Computed values

- monoclinic Co-Pd-Ni compound Co₂PdNi₃ (C2/m): PET-OMat-S (machine-learned potential) volume per atom 11.6 Å3/atom
- hexagonal Sc₂NS (P6₃/mmc): r²SCAN volume per atom 14.3 Å3/atom
- orthorhombic ZrTi₃N₂ (zirconium titanium nitride) (Amm2): PBEsol volume per atom 13.0 Å3/atom
- cubic Cu-Sn compound Cu₇Sn (Fm3̄m): rSCAN volume per atom 12.8 Å3/atom
- monoclinic SrScO (strontium scandium oxide) (P2/m): PBEsol volume per atom 25.4 Å3/atom
- YFeGe2O7 (C2/m): r²SCAN+U volume per atom 12.4 Å3/atom [measured: YFeGe2O7 (P21/m): volume = 12.26 Å³/atom (diffraction)]
- rhombohedral Sc₂BiSe (scandium bismuth selenide) (R3̄m): r²SCAN volume per atom 23.6 Å3/atom
- monoclinic BiSbTe₃ (Cm): r²SCAN+D3(BJ) volume per atom 34.3 Å3/atom
- tetragonal MgSnO (magnesium tin oxide) (P4/mmm): r²SCAN+rVV10 volume per atom 15.4 Å3/atom
- trigonal Ba₆Ru₃O₁₄ (barium ruthenium oxide) (P3): r²SCAN volume per atom 17.9 Å3/atom
- monoclinic boron carbide (Cm): PBE0 volume per atom 7.2 Å3/atom
- monoclinic Hf₂MoWO₁₀ (hafnium molybdenum tungsten oxide) (Pm), +1% biaxial strain in the (001) plane: MACE-MPA-0 (machine-learned potential) volume per atom 13.7 Å3/atom
- monoclinic Si₂H₄O₂SSe (Pc), at 1 GPa: r²SCAN+D3(BJ) volume per atom 13.3 Å3/atom
- LiNbO3-type MgTiO3 (R3c): PBEsol volume per atom 10.2 Å3/atom [measured: MgTiO3 (R-3): volume = 10.26 Å³/atom (diffraction)]
- NiAu2Sn2 (I41/amd): r²SCAN volume per atom 19.2 Å3/atom
- tetragonal Mg-Pt-Cu compound MgPtCu₂ (P4/mmm): PBEsol volume per atom 13.4 Å3/atom
- trigonal bismuth sulfobromide (P3m1): r²SCAN+D3(BJ) volume per atom 29.9 Å3/atom [measured: BiSBr (Pnma): volume = 26.00 Å³/atom (diffraction)]
- tetragonal La₃Ni₂C₆ (lanthanum nickel carbide) (I4/mmm): PET-MAD-S 1.6 (machine-learned potential) volume per atom 14.6 Å3/atom
- γ-Ni₃₁Si₁₂: LDA volume per atom 10.3 Å3/atom [measured: volume = 11.01 Å³/atom (diffraction)]
- tetragonal CoAt₂ (I4̄2d): r²SCAN+rVV10 volume per atom 37.8 Å3/atom
- Cs15Ca16CrI16Br32 (Cm): r²SCAN0 volume per atom 39.3 Å3/atom
- trigonal CdPb₅SeTe₅ (P3m1), -0.8% biaxial strain in the (0001) plane: GFN1-xTB (tight binding) volume per atom 29.2 Å3/atom
- monoclinic Na₃PrAc₂Te₆ (sodium praseodymium actinium telluride) (C2/m): r²SCAN+rVV10 volume per atom 35.3 Å3/atom
- hexagonal Y-Ni-Pt-In compound Y₃Ni₂PtIn₃ (P6̄2m): r²SCAN volume per atom 20.8 Å3/atom